With r²SCAN with HSE06 band edges, we obtain for a Cl-on-S substitution (Cl_{S}) in GeS2 (I-42d) (at the allowed chemical potentials that minimize its formation energy) a formation energy with Fermi level in mid gap of 1.10 eV.

With r²SCAN+U+rVV10, we obtain for Br6Cs2InV (Fm-3m) an electron density of states mass of 10 m_e, an effective density of conduction states at 300 K of 8.2e+20 per cm³, a distance to the next conduction band of its spin of 0.98 eV, a hole mass of 0.43 m_e, a hole density of states mass of 0.74 m_e and an effective density of valence states at 300 K of 1.6e+19 per cm³.

With r²SCAN + SOC, we obtain for Co8Ge3Mn4Si (R-3m) a magnetic anisotropy constant of 0.0053 MJ/m³, a magnetic anisotropy energy of 0.0005 meV per magnetic atom, a magnetic anisotropy field of 0.010 T, a magnetic hardness parameter of 0.06, a bound on the energy product of 11 kJ/m³ and a spin magnetisation of 1.29 T.

Calculations on C2Eu (C2/c) with DFT-r2SCAN yield an elastic constant (C46) of 32.2 GPa.

Calculations on Cl6CsSbSr (P312) with r²SCAN+rVV10 yield an electron density of states mass of 2.0 m_e, an effective density of conduction states at 300 K of 6.9e+19 per cm³, a distance to the next conduction band of 0.27 eV, a hole mass of 22 m_e, a hole density of states mass of 20 m_e and an effective density of valence states at 300 K of 2.3e+21 per cm³.

Calculations on Na3RhF7 (Cm) with DFT-r2SCAN yield a Curie temperature of 1.8 K, a mean field temperature of 2.3 K, a Curie Weiss temperature of 2.3 K, a magnon bandwidth of 1.8 meV, a spin wave stiffness of 6.2 meV Å² and an exchange stiffness of 0.02 pJ/m.

Calculations on Sr2IrZn2 (C2/m) with DFT-r2SCAN yield a resistivity times mean free path along worst axis of 28.2 ×10⁻¹⁶ Ω m².

With spin-polarised G₀W₀@r²SCAN (with PBEsol+U's spin-orbit coupling added), we obtain for 2H delafossite CuFeO2 (start: r²SCAN) a band gap by G0W0 from r2SCAN with spin-orbit coupling of 1.25 eV, a splitting of the conduction edge between the spins by G0W0 from r2SCAN with spin-orbit coupling of 0.00 eV and a margin from the conduction edge up to the lowest empty d level by G0W0 from r2SCAN with spin-orbit coupling of 0.00 eV.

With r²SCAN+U, we obtain for F6MgO2V2 (C2) a field gradient Vzz (Mg) of 2.74 ×10²¹ V/m², a field gradient's asymmetry (Mg) of 0.61, a quadrupole coupling size (Mg) of 13.2 MHz, a highest NQR line (Mg) of 3.73 MHz, a field gradient Vzz (V) of 2.16 ×10²¹ V/m² and a field gradient's asymmetry (V) of 0.87.

With DFT-HSE06, we obtain for BNi2 (I4/mcm) ((001) plane strained biaxially by +2%) a computed band gap of 0.00 eV. When unstrained BNi2 (I4/mcm) is measured, the band gap is 0 eV (metallic, no gap).

Calculations on Ta2Mn4GeSi (P4/mmm) with DFT-r2SCAN (remark: doubtful: it relaxed to a cell whose proportions differ from the given one's by over 8%) yield an elastic constant C13 of 4.41 GPa, an elastic constant C33 of 314.6 GPa, an elastic constant C44 of 69.70 GPa, a largest spin moment on one atom of 2.627 μB, a Poisson's ratio (Hill average) of 0.059 and a longitudinal speed of sound in a polycrystal of 3.800 km/s.

Calculations on MgSe5Zn4 (I-4) with a hybrid's calculation of manganese's light (HSE06 ΔSCF on r²SCAN+U's structure, scaled to measurement) yield an energy of Mn²⁺'s emission of 2.18 eV.

Calculations on Ni3Sc2 (Cmce) with DFT-r2SCAN yield an energy of formation of -0.44 eV/atom.

Calculations on the (0001) surface of Ba2MgC6O6N6 (R-3) (ending in Ba over C3O3N3) with DFT-r2SCAN yield a filled surface states above valence top of 0.14 eV and a tensile surface stress averaged over directions of -0.4 N/m.

With DFT-PBEsol, we obtain for F6MoPb (R-3m) a computed band gap of 0.00 eV.

With DFT-PBEsol, we obtain for As2U (Pnma) a net moment of 0.65 μB/atom.

Calculations on interstitial H in Gd3Te4 (I-43d) with DFT-r2SCAN yield a volume that one added H atom takes up of -4.9 Å³ and a change of the cell's net moment with one H atom added of 1.02 μB.

Calculations on LiMgY2 (P4mm) with DFT-PBEsol yield an energy of formation of 0.02 eV/atom.

With DFT-r2SCAN, we obtain for AsLaNiRhSn (P4/nmm) an absorption of a small sphere in water (400 to 700 nm) of 21 μm²/μm³ and an absorption of a small sphere in water (700 to 1350 nm) of 8.4 μm²/μm³.

Calculations on a W-on-Nb substitution (W_{Nb}) in Ag3NbS4 (P-43m) with DD-RSH-CAM yield a transition level above valence band (+1/0) of 1.47 eV, a transition level below conduction band (+1/0) of 1.92 eV, a transition level above valence band (0/-1) of 2.81 eV and a transition level below conduction band (0/-1) of 0.58 eV.

With MACE-MPA-0 (machine-learned potential), we obtain for AsIn4P3 (R-3m) (remark: without LO-TO splitting) a top optical phonon of 231 cm-1.

Calculations on Ba3Pd2Zn9 (Immm) with DFT-r2SCAN yield a width of hyperbolic range of 0.00 eV and a mean interband ε2 from 800 to 2500 nm of 40.

With DFT-HSE06, we obtain for a Sn-on-Sb substitution (Sn_{Sb}) in alpha-AgMgSb a transition level above valence band (0/-1) of 0.00 eV and a transition level below conduction band (0/-1) of 0.30 eV.

Calculations on an As vacancy (V_{As}) in Al2As3Ga (Cc) (4a (0.37, 0.42, 0.12), allowed μ_i giving the lowest defect ΔH_f) with r²SCAN with HSE06 band edges (remark: further charges may be stable) yield a formation energy with Fermi level at valence band top (charge -3) of 7.95 eV.

Calculations on ILi6PS5 (Cc) with DFT-r2SCAN yield a shear modulus of 14.8 GPa, a Young's modulus of 37.8 GPa, a Poisson ratio of 0.28, a density of 2.28 g/cm³, a hydrostatic bulk modulus of 28.8 GPa and a universal anisotropy index of 0.03.

Calculations on Cd4ZnS4Se (R3m) (+3.6% biaxial strain in the (0001) plane, other dimensions held) with DFT-r2SCAN yield a lowest optical phonon at the zone centre (negative if imaginary) of 31.35 cm⁻¹, a mean electronic relative permittivity of 5.791 and a long-wavelength refractive index (mean over directions) of 2.406.

Calculations on RhGa on top of O-terminated diamond(111) with r²SCAN with HSE06 band edges (remark: this method failed its lab check) yield an electron barrier of 4.30 eV and a hole barrier of 1.00 eV.

Calculations on ZrO2 (P3) with DFT-r2SCAN yield a density of 6.47 g/cm³, an energy above competing phases of 175 meV/atom and a cohesive energy of 7.36 eV/atom. Measurements on ZrO2 (monoclinic, P21/c) find a density of 5.65 g/cm³. Measurements on ZrO2 (phase not stated) find a cohesive energy of 7.7 eV per atom (heat of atomization, solid oxide).

With DFT-r2SCAN, we obtain for As2Ni2PaTh (P-3m1) a reflectance (450 nm) of 43 %, a reflectance (550 nm) of 47 %, a reflectance (633 nm) of 45 % and a reflectance (650 nm) of 46 %.

With DFT-r2SCAN, we obtain for Al9Pt2Y (I41/amd) an interband ε2 (3 eV) of 18 and an interband ε2 (5 eV) of 7.1.

Calculations on Zr5Bi3N (P63/mcm) with DFT-r2SCAN yield an elastic constant (C11) of 169 GPa, an elastic constant (C12) of 87.3 GPa, an elastic constant (C13) of 70.8 GPa, an elastic constant (C33) of 186 GPa and an elastic constant (C44) of 51.4 GPa.

With r²SCAN+rVV10, we obtain for Cs6P4Ta (P63mc) a nearest neighbours (Ta–P) of 2.38 Å and a nearest neighbours (Cs–P) of 3.51 Å.